rhombohedral CaMgSe2 (R3m) by r²SCAN → volume 23.4 Å³/atom
orthorhombic Tl5SeBr2F (Cmc21) by r²SCAN+rVV10 → volume 29.7 Å³/atom
monoclinic ordered Hf2.5Zr0.5N2 (C2/m) by r²SCAN → volume 14.0 Å³/atom
orthorhombic Nb4BeC2 (Cmcm) by r²SCAN → volume 13.1 Å³/atom
monoclinic Ge5Pb3C6 (Cm) by HSE → volume 17.2 Å³/atom
cubic Sr2HgGe (Fm-3m) by r²SCAN → volume 29.7 Å³/atom
Ca2YPt2 (P4/mbm) by r²SCAN → volume 24.3 Å³/atom
orthorhombic CeBeSc2N4 (Cmcm) by r²SCAN → volume 11.3 Å³/atom
HfZrZn (P63/mmc) by GGA-PBEsol → volume 19.0 Å³/atom
triclinic ordered RuAsTe0.5Se0.5 (P-1), at 2 GPa by PET-MAD-S 1.6 (machine-learned potential) → volume 18.7 Å³/atom
tetragonal ordered Mg0.25Cd0.25Zn0.5S (I-42m) by GGA-PBEsol → volume 21.3 Å³/atom
Hf6Ga2N (P4/mmm) by PET-OMAD-S (machine-learned potential) → volume 17.8 Å³/atom
trigonal InGaTe (P3m1), -1% uniaxial strain along [0001] by r²SCAN → volume 27.5 Å³/atom
trigonal NaCoScCl6 (P-31c) by r²SCAN+U → volume 23.9 Å³/atom
trigonal CdI (P-3m1) by r²SCAN+rVV10 → volume 37.1 Å³/atom
Fr3OBr (P63/mmc) by GGA-PBEsol → volume 38.6 Å³/atom
monoclinic Sr2Ca2Ga3 (C2/m) by r²SCAN → volume 30.7 Å³/atom
hexagonal Y2CoAl3 (P63/mmc) by r²SCAN → volume 18.9 Å³/atom
ScAlN2 (R3m), at 8 GPa by GGA-PBEsol → volume 11.8 Å³/atom
monoclinic Zr7P4 (C2/m) by r²SCAN → volume 18.7 Å³/atom
monoclinic KNa3SiCN4 (Cm) by PET-OMat-S (machine-learned potential) → volume 16.6 Å³/atom
PAuF6 (Fm-3m) by SevenNet-l3i5 (machine-learned potential) → volume 18.5 Å³/atom
tetragonal VIr by HSE → volume 13.4 Å³/atom; vs experimental value: volume = 14.00 Å³/atom (diffraction)
Y4SiGeS2 (I-4m2) by GGA-PBEsol → volume 22.4 Å³/atom